[measured] Yb2Ni15B9 (Cmce, Z = 8, 293 K, diffraction): unit-cell volume = 2073 Å³
[measured] Na4UC3O11 (P-3c1, 76 atoms per cell, diffraction): unit-cell volume = 969.2 Å³
[measured] H7C5NO (P21/c, Z = 4, 103 K, diffraction): unit-cell volume = 490.8 Å³
[measured] SmCu2Ge2 (I4/mmm, 10 atoms per cell, single crystal, 295 K, single-crystal X-ray diffraction): unit-cell volume = 172.1 Å³
[measured] Ba2NiTeO6 (trigonal R-3m perovskite-like, R-3m, hexagonal axes, 60 atoms per cell, ceramic, temperature-dependent powder XRD): unit-cell volume = 828 Å³
[measured] CeVO4 (I41/amd, 24 atoms per cell, 300 K, powder XRD): unit-cell volume = 355.6 Å³
[measured] NiCO3 (calcite type, R-3c, hexagonal axes, Z = 6): unit-cell volume = 272.2 Å³
[measured] SrGeO3 (P-1, Z = 12, diffraction): unit-cell volume = 903.7 Å³